Simulation summary

DFT (r2SCAN) predicts that CaLaZn10 (space group Pmmm) has a permittivity at 633 nm (ε1) of -4.2 and a permittivity at 633 nm (ε2) of 25.
r²SCAN+U predicts that RbFeCl3·2H2O (space group Pcca, orthorhombic) has a volume of 15.8 Å³ per atom. When it is measured, the volume is 15.50 Å³/atom (diffraction).
r²SCAN with HSE06 band edges gives a Si-on-Mg antisite defect in high-temperature clinoenstatite (MgSiO$_{3}$) (space group C2/c) (4e Wyckoff site, (x, y, z) = (0, 0.1, 0.25)) (remark: further charges may be stable) an emission width at 300 K (hole capture at charge +1) of 0.99 eV.
r²SCAN+SOC gives orthorhombic Ag$_{5}$BiSe$_{4}$ (space group Immm) (remark: The undoped crystal's own electrons and holes change the coefficient by 10 μV/K or more up to 10¹⁹ per cm³ at 300 K, up to 10²⁰ at 600 K and up to 10²⁰ at 900 K, and the second set's often at heavier doping and lower temperature too. Those values, of which some even have their sign reversed, hang on the gap, and on giving electrons and holes the same relaxation time. r2SCAN usually makes a gap too narrow. HSE06 gives these bands a gap of 0.43 eV) a undoped conductivity over relaxation time (a, 300 K) of 2.1 ×10¹⁸ per Ω m s, a undoped conductivity over relaxation time (a, 600 K) of 10 ×10¹⁸ per Ω m s, a undoped conductivity over relaxation time (a, 900 K) of 21 ×10¹⁸ per Ω m s, a undoped conductivity over relaxation time (b, 300 K) of 0.77 ×10¹⁸ per Ω m s, a undoped conductivity over relaxation time (b, 600 K) of 4.2 ×10¹⁸ per Ω m s and a undoped conductivity over relaxation time (b, 900 K) of 9.8 ×10¹⁸ per Ω m s.